crystal; symmetry; system; theory; remark; result; lab value
Cs2AgRhCl6; P-3m1; +1% biaxial strain in the (10-10) plane; r2SCAN; -; "c-axis lattice parameter 6.613 angstrom; ρ 3.814 g/cm³; average nearest-neighbor distance ⟨dNN⟩ 2.657 angstrom; minimum distance from Cs to its nearest neighbors 3.607 angstrom; maximum distance from Cs to its first-shell neighbors 3.647 angstrom; out-of-plane strain ε⊥ for the (10-10) orientation -0.350 %"; -
2H-WS2; P63/mmc; +0.75% uniaxial strain along [11-20]; r²SCAN+D3(BJ); -; "c-axis lattice parameter 12.38 angstrom; ρ 7.604 g/cm³; average nearest-neighbor distance ⟨dNN⟩ 2.403 angstrom; minimum distance from S to its nearest neighbors 2.403 angstrom; maximum distance from S to its first-shell neighbors 2.409 angstrom; mean strain normal to the load axis -0.137 %"; unstrained WS2 (P63/mmc): c = 12.352 Å (synchrotron powder XRD), density = 7.4 g/cm³
rhombohedral Fe3Cu4; R3; +3% biaxial strain in the (10-10) plane; PBEsol; -; "c-axis lattice parameter 6.355 angstrom; ρ 8.598 g/cm³; average nearest-neighbor distance ⟨dNN⟩ 2.441 angstrom; minimum distance from Cu to its nearest neighbors 2.460 angstrom; maximum distance from Cu to its first-shell neighbors 2.611 angstrom; out-of-plane strain ε⊥ for the (10-10) orientation -2.080 %"; -
tetragonal BaPdN; P4_2/mmc; Cl_N, 1 in 8; r2SCAN; -; "c-axis lattice parameter 8.219 angstrom; average distance from the dopant site to its 2 nearest neighbors 2.240 angstrom; volume change per atom 4.603 %"; -
tetragonal BaMn2As2; I4/mmm; +1% biaxial strain in the (100) plane; PBEsol; -; "c-axis lattice parameter 13.15 angstrom; ρ 6.209 g/cm³; average nearest-neighbor distance ⟨dNN⟩ 2.644 angstrom; minimum distance from Ba to its nearest neighbors 3.404 angstrom; maximum distance from Ba to its first-shell neighbors 4.050 angstrom; out-of-plane strain ε⊥ for the (100) orientation -0.552 %"; unstrained BaMn2As2 (tetragonal ThCr2Si2-type, I4/mmm): a = 4.169, c = 13.473 Å (single crystal, 293 K, single-crystal x-ray diffraction)
ZnCN2; R-3m; -1.6% biaxial strain in the (11-20) plane; PBEsol; -; "c-axis lattice parameter 13.77 angstrom; ρ 4.239 g/cm³; average nearest-neighbor distance ⟨dNN⟩ 1.451 angstrom; minimum distance from C to its nearest neighbors 1.230 angstrom; maximum distance from C to its first-shell neighbors 1.230 angstrom; out-of-plane strain ε⊥ for the (11-20) orientation 1.742 %"; -
NaInZrF6; P312; -; r2SCAN; doubtful: two programs disagree under PBEsol; c-axis lattice parameter 5.565 angstrom; -
trigonal ZrNbCAs; P-3m1; -1.2% biaxial strain in the (10-10) plane; r2SCAN; -; "c-axis lattice parameter 24.12 angstrom; ρ 7.443 g/cm³; average nearest-neighbor distance ⟨dNN⟩ 2.382 angstrom; minimum distance from Nb to its nearest neighbors 2.244 angstrom; maximum distance from Nb to its first-shell neighbors 2.290 angstrom; out-of-plane strain ε⊥ for the (10-10) orientation 0.979 %"; -